Simulation summary

the ZnAs2O4 homobilayer was studied in r2SCAN+rVV10, where its work of separation equals 0.356 J/m², its shear stiffness equals 24.1 GPa/nm and its gap between the layers' outermost nuclei equals 2.928 Å.

Within r2SCAN, Mg6Co16Si7 (space group Fm-3m) is found to have a formation energy of -0.2 eV per atom.

Zr6Si2Al (space group P-62m) was studied in PET-OMAD-S (machine-learned potential), where its lowest optical phonon at the zone centre (negative if imaginary) equals 83.89 cm⁻¹.

C14H20CoCuN4O12 (space group P-1) was studied in r2SCAN+rVV10, where its hole mass (along [110]) equals 7.9 m_e.

KPb2Cl5 (space group P21/c) was studied in BLYP, where its bulk modulus equals 9 GPa.

SrYAlTiO6 (space group P42/n) was studied in r2SCAN, where its density equals 5.25 g/cm³, its energy above competing phases equals 44 meV/atom and its cohesive energy equals 6.63 eV/atom.

Cs12NbIn6As9 (space group P-1) was studied in r2SCAN+rVV10, where its electrons per atom (filled shells, In 5p) equals 1.9, its electrons per atom (filled shells, As 4s) equals 1.7, its band centre from the valence band top (filled shells, As 4s) equals -10.10 eV, its electrons per atom (filled shells, As 4p) equals 4.1 and its band centre from the valence band top (filled shells, As 4p) equals -1.89 eV.

Within r2SCAN + SOC, Li6CrO5Br (space group I-4m2) is found to have a spin magnetisation of 0.08 T.

Tl3Y3SnS8 (space group R-3m) was studied in r2SCAN+rVV10, where its computed least direct gap with spin-orbit coupling equals 0.26 eV.

La3Ta2N5S2 (space group I4/mmm) was studied in r2SCAN shifted to the HSE06 gap, where its refractive index at long wavelengths equals 3.06, its electronic permittivity equals 9.37, its refractive index at 589 nm equals 3.28, its birefringence at long wavelengths equals 0.300, its birefringence at 589 nm equals 0.151 and its onset of direct absorption at 1 per μm equals 1.23 eV.

Within r2SCAN with HSE06 band edges, Sr vacancy in rock-salt SrO (space group Fm-3m) is found to have a transition level above valence band (-1/-2) of 1.35 eV and a transition level below conduction band (-1/-2) of 3.45 eV.

F on O's site in Sr3WO6 (space group R-3) (site 18f at 0.03 0.18 0.41, in the growth that favours it most) was studied in r2SCAN with HSE06 band edges (remark: further charges may be stable), where its formation energy with Fermi level at valence band top (charge +1) equals -2.88 eV and its formation energy with Fermi level at valence band top (charge 0) equals 0.71 eV.

La2Mg2Rh4B (space group I4/mmm) was studied in r2SCAN, where its quadrupole coupling size (Mg) equals 1.90 MHz, its highest NQR line (Mg) equals 0.571 MHz, its field gradient Vzz (Rh) equals -6.11 ×10²¹ V/m², its field gradient's asymmetry (Rh) equals 0.94, its field gradient Vzz (B) equals 1.60 ×10²¹ V/m² and its field gradient's asymmetry (B) equals 0.00.

AgSCN (space group C2/c) was studied in HSE06, where its computed least direct gap equals 3.74 eV and its computed band gap with spin-orbit coupling equals 3.45 eV. As measured, AgSCN (C2/c) has a band gap of 3.4 eV (powder, nanostructure, diffuse reflectance).

Within r2SCAN, ErGa3 (space group Pm-3m) is found to have a mean Bader basin volume (Er) of 15.5 Å³ and a mean Bader basin volume (Ga) of 19.6 Å³.

Within r2SCAN+rVV10 and r2SCAN, C4H5LiO6 (space group P21) is found to have an elastic constant (C46) of -3.5 GPa.

Sc2ZrRh3 (space group P4/mmm) was studied in r2SCAN, where its shear modulus equals 23.0 GPa, its Young's modulus equals 65.5 GPa, its Poisson ratio equals 0.42, its density equals 7.97 g/cm³, its hydrostatic bulk modulus equals 135 GPa and its universal anisotropy index equals 18.

Within r2SCAN, SrAlPuO6 (space group P-31c) is found to have an energy above hull of 110 meV/atom, a cohesive energy of 5.68 eV/atom, a density of 5.99 g/cm³ and a formation energy with spin-orbit coupling of -2.899 eV/atom.

Nb4AgAu5 (space group P4/mmm) was studied in r2SCAN, where its states at the Fermi level per eV per atom of its element (Nb 4d) equals 1.03, its states at the Fermi level per eV per atom of its element (Ag 4d) equals 0.044 and its states at the Fermi level per eV per atom of its element (Au 5d) equals 0.16.

Within r2SCAN, Nb2V4Mo3 (space group C2/m) is found to have a log moment slope with log volume of 13.7 and a hydrostatic bulk modulus of 194 GPa.

Within r2SCAN, Nd2SnS5 (space group Pbam) is found to have an electron effective mass of 0.22 electron masses.

Pt2CuGe (space group P4/mmm) was studied in r2SCAN, where its mean Bader charge (Pt) equals -0.52 e, its mean Bader charge (Cu) equals 0.40 e and its mean Bader charge (Ge) equals 0.64 e.

Within r2SCAN+rVV10, FrCu2BrCl2 (space group P21/m) is found to have a formation energy of -1.1 eV per atom.

Within r2SCAN, LaAlSi2 (space group P-3m1) is found to have a formation energy of -0.6 eV per atom.

Within HSE06, electrons in TmIr3B2 (space group P6/mmm) is found to have a highest power factor over relaxation time (300 K) of 1.6 ×10¹⁰ W/(m K² s), a highest power factor over relaxation time (600 K) of 5.7 ×10¹⁰ W/(m K² s) and a highest power factor over relaxation time (900 K) of 12 ×10¹⁰ W/(m K² s).

Within r2SCAN, Ca2BiInO6 (space group P21/c) is found to have a shear modulus of 67.2 GPa, a Young's modulus of 174 GPa, a Poisson ratio of 0.29, a density of 6.29 g/cm³, a hydrostatic bulk modulus of 139 GPa and a universal anisotropy index of 0.09.

Ta2CSe2 (space group R-3m) was studied in r2SCAN+rVV10 (remark: metallic, and in good metals electrons carry most of the heat), where its bulk over shear modulus equals 1.71, its longitudinal sound speed equals 3.47 km/s, its transverse sound speed equals 1.99 km/s, its mean sound speed equals 2.21 km/s, its Debye temperature equals 254 K and its minimum lattice thermal conductivity equals 0.62 W/(m K).

Within r2SCAN, BaY2Rh9 (space group R-3m) is found to have a volume of 18 Å³ per atom.

Within r2SCAN, the 119Sn nuclear gamma resonance (NGR) spectrum of Ba4SrSn3O12 (space group Im-3m) is found to have an isomer shift against CaSnO3 or SnO2 (Sn) of 0.25 mm/s, a quadrupole splitting (Sn) of 1.98 mm/s, a field gradient Vzz (Sn) of -23.8 ×10²¹ V/m² and a field gradient's asymmetry (Sn) of 0.00.

orthorhombic perovskite TbFeO3 was studied in HSE06 (remark: 4f levels left out), where its computed band gap equals 3.6 eV.

Rb2AgInF6 (space group Fm-3m) was studied in WC, where its lowest optical phonon at the zone centre (negative if imaginary) equals -86.31 cm⁻¹.

RbCuTe2Se2 (space group P212121) was studied in HSE06, where its computed band gap equals 1.4 eV.